We ran r2SCAN+rVV10 on the (001) surface plane of Y4As2TeSe (#10) (terminated by a half-occupied layer of TeSe, with 2 Y beneath) and found that its electron work function is 4.43 eV.
When InCuSr2O3S (#129) is calculated with r2SCAN, the band-gap shift per unit pressure is 99.0 meV/GPa, the calculated bandgap volume deformation potential α_V is -9.09 eV, the calculated direct band gap deformation potential ∂E_g,dir/∂ln V is -9.09 eV and the hydrostatic bulk modulus is 91.8 GPa.
We ran r2SCAN+rVV10 on PuCsBr2Cl6 (#2) and found that its energy above the ground-state hull is 52 meV per atom, its cohesive energy E_c is 3.10 eV atom⁻¹, its theoretical density is 4.00 g/cm^3 and its formation energy per atom including spin-orbit coupling is -1.602 eV atom⁻¹.
When MoYbO4Cl (#2) (calculated at 300 K) is calculated with r2SCAN, the lattice contribution to the thermal conductivity parallel to a is 2.6 W/m-K, the κ_ph ∥ b is 2.8 W/m-K and the κ_L,c is 2.4 W/m-K.
Experimentally, FeBaF4 (Cmc21) has a volume of 15.33 Å³/atom (diffraction). We ran HSE06 on FeBaF4 (#36) and found that its V/N is 15.6 Å3/atom.
We ran HSE06 on TaCrAlO6 (#102) and found that its calculated band gap is 1.69 eV.
When Al2CuSi2O7F2 (#62) is calculated with HSE06, the calculated band gap is 4.65 eV.
We ran PET-MAD-S 1.6 (machine-learned potential) on KAlSe2 (I4/mcm) and found that its Hill-averaged shear modulus G_H is 19.28 GPa, its Young's modulus E in the Hill approximation is 46.97 GPa, its second-order elastic constant C11 is 47.32 GPa, its second-order elastic constant C12 is 15.27 GPa, its second-order elastic constant C13 is 9.93 GPa and its second-order elastic constant C33 is 92.52 GPa.
We ran GW (G0W0 from HSE06) on GaSr2GeN (#11) and found that its calculated smallest valence-to-conduction band separation at the same k-point is 1.55 eV, its QP weight at the VBM is 0.77, its renormalisation factor Z at the conduction-band minimum is 0.77, its calculated band-gap energy (incl. SOC) is 0.84 eV and its calculated smallest direct gap including spin–orbit coupling (SOC) is 1.55 eV.
We ran r2SCAN on La3BN3 (#123) and found that its incompressibility is 118 GPa.
When TaHf2C3 (#164) is calculated with r2SCAN, the G is 217 GPa and the Young's modulus is 516 GPa.
When CuAgNa2Cl4 (#31) is calculated with r2SCAN+rVV10, the Bader volume averaged over Na sites is 9.5 Å³, the Bader volume averaged over Ag sites is 21.2 Å³, the Bader volume averaged over Cu sites is 15.4 Å³ and the Bader volume averaged over Cl sites is 28.8 Å³.
We ran HSE06 on the Cr_{In} defect in corundum-type In2O3 (#167) and found that its E(3+/2+) - E_VBM is 0.34 eV, its E_CBM - E(3+/2+) is 2.39 eV, its E(2+/+) - E_VBM is 0.77 eV, its E_CBM - E(2+/+) is 1.97 eV, its E(+/0) - E_VBM is 1.43 eV and its E_CBM - E(+/0) is 1.31 eV.
We ran r2SCAN on Pt2Te (#12) and found that its per-atom electron population of the occupied Pt(5d) states is 9.0, its normalized first moment of the occupied Pt 5d projected density of states about E_F is -3.20 eV, its per-atom electron population of the occupied Te(5s) states is 1.8, its normalized first moment of the occupied Te 5s projected density of states about E_F is -12.33 eV, its per-atom electron population of the occupied Te(5p) states is 3.9 and its normalized first moment of the occupied Te 5p projected density of states about E_F is -4.69 eV.
We ran r2SCAN on SnHgCu2Se2S2 (#5) (calculated at 300 K) and found that its 3rd-order/2nd-order force ratio in percent for thermal displacements with classical statistics is 24, its 4ph percentage of the scattering rate of heat-carrying modes is 24 and its coherence contribution to lattice thermal conductivity in percent is 5.
We ran r2SCAN with HSE06 band edges on the C_{O} defect in NiBaO2 (#63) (Δμ at the growth limit of lowest defect ΔH_f) (remark: further charges may be stable) and found that its E_form (E_F at midgap) is 4.46 eV.
We ran r2SCAN on Ga2InZn3Pd3Rh3 (#35) (at a pressure of 2 GPa) and found that its V/N is 14.1 Å3/atom.
When the (101) surface plane of Zn2SiO4 (#122) is calculated with r2SCAN+rVV10, the E_surf is 1.32 J/m2.
We ran r2SCAN+rVV10 on K5Cs2O2Br3 (#139) and found that its energy offset between the first and second valence bands is 0.00 eV.
We ran r2SCAN+D4 on GaCuLi2F6 (#12) and found that its frequency of the lowest Γ-point optical mode (negative values denote imaginary frequencies) is 46.57 cm^-1, its mean electronic dielectric constant ε_∞ is 2.282 and its long-wavelength index of refraction (isotropic average) is 1.511.
We ran r2SCAN on NbTa2Si6 (#21) and found that its Ta 5d partial density of states at the Fermi level per eV per Ta atom is 0.66, its Nb 4d partial density of states at the Fermi level per eV per Nb atom is 0.70 and its Si 3p partial density of states at the Fermi level per eV per Si atom is 0.11.
When NiPt6Co2Fe3 (#38) (at a pressure of 4.5 GPa) is calculated with r2SCAN, the density of states within about 0.4 eV of the Fermi energy is 0.682 states/eV per atom, the spin polarization around the Fermi energy is -53.75 % and the largest on-site spin moment is 3.263 μ_B.
We ran optB86b-vdW on ReB4 (#194) and found that its E_form is -0.18 eV atom⁻¹.
We ran r2SCAN on NbTaCAs (#164) and found that its Bader volume averaged over Ta sites is 12.5 Å³, its Bader volume averaged over Nb sites is 12.5 Å³, its Bader volume averaged over C sites is 11.9 Å³ and its Bader volume averaged over As sites is 20.3 Å³.